Simulation summary

Compound & Symmetry & System & Method & Remark & Result & expt. \\
\hline
Li4BiMnO6 & C2 & - & r2SCAN+U & - & electric field gradient V$_{zz}$ at Bi -16.2 ×10²¹ V/m²; asymmetry parameter of the electric field gradient at Bi 0.28; absolute value of eQV_zz/h at the bismuth nucleus 165 MHz; highest Bi NQR frequency 27.4 MHz; electric field gradient V$_{zz}$ at Mn 6.37 ×10²¹ V/m²; asymmetry parameter of the electric field gradient at Mn 0.01 & - \\
tetragonal PdRh & P4/mmm, no. 123 & - & DFT-LDA & - & in-plane ρλ product 4.048 10⁻¹⁶ Ω m²; c-axis resistivity–mean free path product 3.550 10⁻¹⁶ Ω m² & - \\
ZrAlSb2 & Amm2 & - & r2SCAN meta-GGA & - & density of states at the Fermi level 0.27 per eV per atom & - \\
ScPd2Ag & P4/mmm & - & DFT (PBEsol) & without LO-TO splitting & ω$_{max}$(Γ) 218 1/cm & - \\
rhombohedral LuRbS$_{2}$ & R-3m, no. 166 & - & r2SCAN+rVV10 & without LO-TO splitting & ω$_{max}$(Γ) 290 1/cm & - \\
NiAl3 & Pmmm & - & SCAN & doubtful & average Fermi velocity 8.163 10⁵ m/s & - \\
monoclinic cesium chromium trichloride & C2/c, no. 15 & - & r2SCAN+U+rVV10 shifted to the HSE06 gap & - & direct absorption edge (α = 1 μm⁻¹) 3.34 eV; calculated absorption onset relative to the band gap 0.05 eV; direct absorption edge (α = 10 μm⁻¹) 5.92 eV; coefficient of direct absorption for 589 nm light 0.00 per μm; theoretical maximum power conversion efficiency of a 0.5 μm thick solar cell from direct absorption 0.8 % & - \\
hexagonal Sn$_{6}$Mn$_{6}$Tm & P6/mmm, no. 191 & - & r2SCAN meta-GGA & - & electric field gradient V$_{zz}$ at Mn -3.98 ×10²¹ V/m²; asymmetry parameter of the electric field gradient at Mn 0.57; absolute value of eQV_zz/h at the manganese nucleus 31.8 MHz; highest Mn NQR frequency 9.03 MHz & - \\
tetragonal Al$_{5}$CoNbTi & P4/mmm, no. 123 & - & BEEF-vdW & - & electronic DOS in a window of about ±0.2 eV centered on the Fermi energy 0.686 states/eV per atom & - \\
V$_{3}$Sn(100) on an AlN(10-10) substrate & - & - & r2SCAN+rVV10 & - & closest atomic contact across the interface 1.98 Å; interfacial dipole shift 1.18 eV & - \\
rhombohedral TaTi$_{3}$C$_{2}$ & R-3m, no. 166 & - & PBEsol+DMFT at 600 K with a fixed double counting, paramagnetic & - & energy gap from paramagnetic DMFT 0.0 eV; mass enhancement m*/m from DFT+DMFT 1.13; γ per formula unit (DMFT) 11.4 mJ/(mol K²); largest unscreened (instantaneous) local moment along one axis within DMFT 1.57 μB; DMFT long-time local moment along one axis in the paramagnetic state, maximum over sites 0.11 μB & - \\
tetragonal Ga$_{5}$P$_{2}$AsSb$_{2}$ & I-4m2, no. 119 & under biaxial strain of -3% in the (001) plane & PET-MAD-S 1.6 (machine-learned potential) & - & strain energy per atom 14.66 meV/atom; average in-plane stress (tensile positive) -3.358 GPa & - \\
rhombohedral Zn$_{15}$Nd$_{2}$Ge$_{2}$ & R-3m, no. 166 & - & r2SCAN meta-GGA & - & CIELAB lightness L* 83; CIE a* -1; CIELAB b* -4; C* value in CIELAB color space 4 & - \\
Na2Fe(AsO4)(CO3) & P21/m & - & HSE06 hybrid DFT & - & calculated minimum direct energy gap 3.56 eV & - \\
mullite-type Mn$_{2}$BiO$_{5}$ & - & - & a learned potential, on slabs that it relaxed and DFT didn't & - & area-weighted surface energy of the Wulff shape (MLIP-relaxed slabs, no DFT relaxation) 1.06 J m⁻²; area fraction of the dominant facet family in the Wulff shape (MLIP-relaxed slabs, no DFT relaxation) 38 %; equilibrium morphology flatness from MLFF-optimised slabs without DFT re-optimisation 1.12; Wulff shape elongation (MLIP-relaxed slabs, no DFT relaxation) 1.39; sphericity of the equilibrium crystal shape from slabs relaxed with a machine-learning potential rather than DFT 0.923 & - \\
orthorhombic platinum(II) sulfate & I222, no. 23 & - & r2SCAN+rVV10 & - & electron effective mass along c 1.0 m0; electron effective mass along a 1.1 m0; electron effective mass m$_{e}$* along the b direction 50 m0 & - \\
monoclinic C$_{10}$H$_{14}$CrN$_{2}$NaO$_{8}$ & C2/c, no. 15 & - & r2SCAN+rVV10 & - & E_above_hull 155 meV/atom; atomisation energy per atom 4.78 eV/atom; density ρ 1.95 g/cm3 & - \\
trigonal Nb$_{2}$CoRa$_{3}$O$_{9}$ & P-3m1, no. 164 & - & r2SCAN+U & - & cobalt 3d occupation number per atom 7.2; centre of gravity of the occupied Co 3d states with respect to the top of the valence band -2.55 eV; niobium 4d occupation number per atom 2.6; centre of gravity of the occupied Nb 4d states with respect to the top of the valence band -3.36 eV; oxygen 2p occupation number per atom 5.1; centre of gravity of the occupied O 2p states with respect to the top of the valence band -2.01 eV & - \\
monoclinic Pd$_{2}$NiSe$_{6}$ & C2/m, no. 12 & - & r2SCAN+rVV10 & - & B$_{0}$ 43 GPa & - \\
cubic beryllium chloride (310) & I-43m, no. 217 & - & r2SCAN meta-GGA & - & E$_{surf}$ 0.26 J m⁻² & - \\
hexagonal GaSr$_{6}$N$_{5}$ & P6$_{3}$/mcm, no. 193 & temp. 300 K & r2SCAN meta-GGA & - & frequency at which the normalised accumulated lattice thermal conductivity for 100 nm crystallites reaches 50% 61 1/cm; frequency at which the normalised accumulated lattice thermal conductivity for 100 nm crystallites reaches 90% 146 1/cm & - \\
monoclinic Co$_{2}$Cs$_{3}$F$_{9}$ & C2/c, no. 15 & - & r2SCAN+U & - & rms vibrational amplitude of F in the a direction at 298 K 0.152 Å; rms vibrational amplitude of F in the b direction at 298 K 0.146 Å; rms displacement of F along c at 298 K 0.150 Å & - \\
rhombohedral Tm$_{4}$Ba$_{3}$O$_{9}$ & R32, no. 155 & - & r2SCAN meta-GGA & - & rms vibrational amplitude of barium along a single axis at T = 0 K 0.044 Å; rms vibrational amplitude of thulium along a single axis at T = 0 K 0.029 Å; rms vibrational amplitude of oxygen along a single axis at T = 0 K 0.064 Å & - \\
tetragonal Ni$_{4}$Co$_{4}$PtFe$_{7}$Pd$_{4}$ & I4mm, no. 107 & - & EAM (force field) & - & isotropic aggregate V$_{S}$ 2.246 km s⁻¹; θ$_{D}$ from the mean sound velocity 328.0 K & - \\
monoclinic Na$_{2}$SbAsTe$_{4}$ & P2/m, no. 10 & - & r2SCAN+rVV10 shifted to the HSE06 gap & - & long-wavelength limit of the optical refractive index n$_{∞}$ 4.08; electronic dielectric constant 16.7; real refractive index (589 nm) 5.30; optical anisotropy Δn in the long-wavelength limit 0.756; birefringence Δn at 589 nm 1.406; direct absorption edge (α = 1 μm⁻¹) 1.35 eV & - \\
tetragonal magnesium indium sulfide & I-42m, no. 121 & cell parameters taken from MgIn$_{2}$Se$_{4}$ & r2SCAN meta-GGA & - & lowest optical-branch frequency at the BZ center (negative for an imaginary mode) 77.59 1/cm; orientationally averaged electronic relative permittivity ε$_{r}$,∞ 4.629; polarization-averaged long-wavelength refractive index 2.152 & - \\
Cs3Hg2F9 & P-3m1 & - & r2SCAN shifted to the HSE06 gap & - & calculated absorption onset relative to the band gap 0.00 eV; direct absorption edge (α = 10 μm⁻¹) 0.70 eV; coefficient of direct absorption for 589 nm light 16 per μm; theoretical maximum power conversion efficiency of a 0.5 μm thick solar cell from direct absorption 12.7 % & - \\
tetragonal Ga$_{4}$BaSb$_{2}$O$_{12}$ & I4/m, no. 87 & - & r2SCAN meta-GGA & - & E_above_hull 0.0 meV/atom; atomisation energy per atom 4.86 eV/atom; density ρ 6.17 g/cm3; formation energy with SOC -2.088 eV/atom & - \\
tetragonal germanium disulfide & I4$_{1}$/amd, no. 141 & - & HISS & - & atomic volume 20.8 Å³/atom & GeS2 (I-42d): volume 22.88 Å³/atom (diffraction) \\
Hf4Ru7As6 & Im-3m & - & r2SCAN meta-GGA & - & minimum Ru–As interatomic distance 2.53 Å; minimum Hf–Ru interatomic distance 2.86 Å & - \\
rhombohedral Ta$_{3}$Mg$_{5}$N$_{8}$ & R-3m, no. 166 & - & G0W0 from r2SCAN & - & excited-electron lifetime at 2 eV from one-shot GW 2.53 fs; G0W0 electron inelastic scattering length at 2 eV 0.7 nm; G0W0 electron inelastic scattering length at 5 eV 1.4 nm; G0W0 hole lifetime at 2 eV 17.5 fs; hot-hole inelastic mean free path λ$_{h}$ at 2 eV from one-shot GW 3.9 nm & - \\
rhombohedral VSc$_{3}$O$_{6}$ & R-3, no. 148 & - & r2SCAN+U & - & ΔE$_{f}$ -3.59 eV/atom & - \\